Laboratory data

In the laboratory, Sm8CrTe13Cl (Cmc21, Z = 4, 153 K, diffraction) shows a conventional cell volume of 2677 Å³.
According to lab measurements, CaPt2 (Fd-3m, Z = 8, powder) has a conventional cell volume of 444 Å³.
In the laboratory, FeSi2 (tetragonal, P4/mmm, 3 atoms per cell) shows a conventional cell volume of 37.25 Å³.
According to lab measurements, Cu2Hg2SF6 (Fd-3m, 88 atoms per cell, diffraction) has a conventional cell volume of 1237 Å³.
In the laboratory, GdIn (CsCl type, Pm-3m, Z = 1, X-ray diffraction) shows a conventional cell volume of 56.18 Å³.
According to lab measurements, Mg2Pb (fluorite type, Fm-3m, 12 atoms per cell) has a conventional cell volume of 320 Å³.
In the laboratory, La21Fe8Bi7C12 (Fm-3m, Z = 4, 293 K, diffraction) shows a conventional cell volume of 4481 Å³.
According to lab measurements, GdI3 (BiI3 type, R-3, hexagonal axes, 24 atoms per cell, X-ray powder diffraction) has a conventional cell volume of 1030 Å³.
According to lab measurements, C3HCl2 (P21/c, 24 atoms per cell, 200 K, diffraction) has a conventional cell volume of 378.9 Å³.
According to lab measurements, SmFeSb3 (Pbcm, Z = 8, 298 K, diffraction) has a conventional cell volume of 932.2 Å³.
In the laboratory, Y2In (P63/mmc, Z = 2, diffraction) shows a conventional cell volume of 169.6 Å³.
In the laboratory, Cu5B2Pd5 (F-43m, Z = 8, single crystal, single-crystal X-ray diffraction) shows a conventional cell volume of 1167 Å³.
In the laboratory, NiS2 (pyrite, Pa-3, 12 atoms per cell, single crystal) shows a conventional cell volume of 184.2 Å³.
In the laboratory, NaNO3 (R-3c, hexagonal axes, Z = 6, diffraction) shows a conventional cell volume of 380.7 Å³.
According to lab measurements, InCuSe (F-43m, 12 atoms per cell, diffraction) has a conventional cell volume of 194 Å³.
According to lab measurements, CaZn5 (D2d, P6/mmm, Z = 1) has a conventional cell volume of 106.2 Å³.
According to lab measurements, Mg3Pr (probably Fe3Al type (D0_3), Fm-3m, 16 atoms per cell, originally reported as B32 structure) has a conventional cell volume of 410.2 Å³.
According to lab measurements, VSb2 (I4/mcm, 12 atoms per cell, 293 K, diffraction) has a conventional cell volume of 242.1 Å³.
In the laboratory, CeO (Fm-3m, 8 atoms per cell, powder) shows a conventional cell volume of 131.8 Å³.
In the laboratory, RbNaO (anti-PbFCl, P4/nmm, 6 atoms per cell) shows a conventional cell volume of 109.4 Å³.
In the laboratory, In4Au9 (P-43m, 52 atoms per cell, diffraction) shows a conventional cell volume of 953.6 Å³.
According to lab measurements, Ge3N4 (α, P31c, 28 atoms per cell) has a conventional cell volume of 346.1 Å³.
In the laboratory, MgSb2O6 (byströmite, tapiolite type, P42/mnm, Z = 2) shows a conventional cell volume of 201.7 Å³.
In the laboratory, C8H10ClN3O (P-1, Z = 2, 150 K, diffraction) shows a conventional cell volume of 462.7 Å³.